DFT results

Ti2TaNbC4 (P2/m) by PET-OMat-S (machine-learned potential) -> frequency of the lowest Γ-point optical mode (negative values denote imaginary frequencies) 146.7 cm⁻¹
H3TeSBr3 (P1) by r²SCAN+rVV10 -> mean H Bader volume 5.0 Å^3, mean Te Bader volume 31.8 Å^3, mean S Bader volume 25.2 Å^3, mean Br Bader volume 36.7 Å^3
Rh5CuIn6 intermetallic (Pmmn, no. 59), (0 0 1) surface plane by r2SCAN -> molecular H2 adsorption energy (DFT, r2SCAN) -0.29 eV
CaMgSe2 (calcium magnesium selenide) (R-3m, no. 166), (10-14) surface plane by r2SCAN -> surface energy γ 0.41 J/m2
WRuCoPt (Pmmm) by r²SCAN+rVV10 (remark: doubtful: it includes the strain energy of another functional's geometry) -> ΔHf -0.08 eV per atom
FeRhSbO6 (P-31c) by r²SCAN+U -> Fe spin moment magnitude (with SOC) 4.05 Bohr magnetons, Rh spin moment magnitude (with SOC) 0.44 Bohr magnetons, total spin magnetization with SOC 0.98 μB per formula unit
LiRaGaF6 (lithium radium gallium fluoride) (P312, no. 149) by r2SCAN -> ΔHf -3.40 eV per atom
Sr4Bi2S (Cmce) by r²SCAN+rVV10 shifted to the HSE06 gap -> calculated absorption onset relative to the band gap 0.17 eV, direct optical absorption onset E_onset at 10 μm⁻¹ 1.83 eV, direct absorption coefficient at 589 nm 24 per μm, ideal solar cell efficiency for a 0.5 μm thick absorber with direct absorption only 27.4 %
MnSO3·3H2O (P21/c) by r²SCAN+U+rVV10 -> C11 74.4 GPa, C12 34.7 GPa, C13 42.3 GPa, C22 62.9 GPa, C23 35.4 GPa, C33 89.9 GPa
Mg2TiPt9 intermetallic (P4/mmm, no. 123) by r2SCAN -> C11 319 GPa, C12 174 GPa, C13 174 GPa, C33 315 GPa, C44 121 GPa, C66 125 GPa
AgSbO3 (silver antimonate) (Fd-3m, no. 227) by r²SCAN0 -> volume per atom 13.3 A^3/atom [measured: volume 13.44 Å³/atom (298 K, diffraction)]
ScVO4 (Cmcm), interstitial O, in the growth that favours it most by r²SCAN with HSE06 band edges -> formation energy (charge +3, Fermi level at VBM) 1.19 eV, formation energy (charge +2, Fermi level at VBM) 0.77 eV, formation energy (charge +1, Fermi level at VBM) 0.96 eV, formation energy (charge 0, Fermi level at VBM) 2.77 eV, formation energy (charge -1, Fermi level at VBM) 5.88 eV, formation energy (charge -2, Fermi level at VBM) 8.62 eV
As3P (Cmcm, no. 63) by r2SCAN -> EFG Vzz (P) -2.48 ×10²¹ V/m², η of the EFG at P 0.61
Nb2Sn3S6Se4 (Cm), sheet, 1 layer by MS2 -> surface ionization energy 5.61 eV
Ge5SSeTe3 (Cm, no. 8), +2% (001) biaxial strain, out-of-plane dimension fixed by HSE06 -> frequency of the lowest Γ-point optical mode (negative values denote imaginary frequencies) 29.61 cm⁻¹
InGa4P3As2 (R3m, no. 160) by PBEsol -> incompressibility 74 GPa
Er3AlC (erbium aluminum carbide) (Pm-3m, no. 221), electrons by r²SCAN+SOC (remark: The undoped crystal's own electrons and holes change the coefficient by 10 μV/K or more up to 10²⁰ per cm³ at 300 K, up to 10²⁰ at 600 K and up to 10²¹ at 900 K, and the second set's often at heavier doping and lower temperature too. Those values hang on the overlap, and on giving electrons and holes the same relaxation time. r2SCAN can close a real gap. In the DFT code and without spin-orbit coupling, HSE06 gives these bands no gap) -> thermopower at 900 K for a doping level of 1e+18 cm⁻³ -29 μV K⁻¹, thermopower at 900 K for a doping level of 1e+19 cm⁻³ -30 μV K⁻¹, thermopower at 900 K for a doping level of 1e+20 cm⁻³ -40 μV K⁻¹, thermopower at 900 K for a doping level of 1e+21 cm⁻³ -76 μV K⁻¹
MgAs2 (magnesium arsenide) (Pna2_1, no. 33) by r2SCAN -> volume per atom 26.9 A^3/atom
CuInF5 (copper indium fluoride) (C2/c, no. 15) by r2SCAN -> hole effective mass along the b axis 1.9 m0, effective hole mass along a direction tilted 3° from the c axis 20 m0
Cs2PtP2 (cesium platinum phosphide) (Cmcm, no. 63) by r²SCAN+rVV10 -> energy separation between the two highest valence bands 0.66 eV
BaNiO3(10-10)/Sr3V2O8(0001) heterojunction by r²SCAN+rVV10 with HSE06 band edges -> barrier height for holes going from BaNiO3 to Sr3V2O8 -0.12 eV, barrier height for electrons going from Sr3V2O8 to BaNiO3 -2.16 eV
Lu2CoGe2 (lutetium cobalt germanide) (C2/m, no. 12) by r2SCAN -> ρλ figure of merit along the worst transport axis 41.8 ×10⁻¹⁶ Ω m²
BiSbS2F2 (Pmn2_1, no. 31) by SevenNet-l3i5+D3(BJ) (machine-learned potential) (remark: without LO-TO splitting) -> top zone-centre optical mode 342 cm⁻¹
SnTeO4 (Pnc2) by r2SCAN -> mean ε∞ 5.22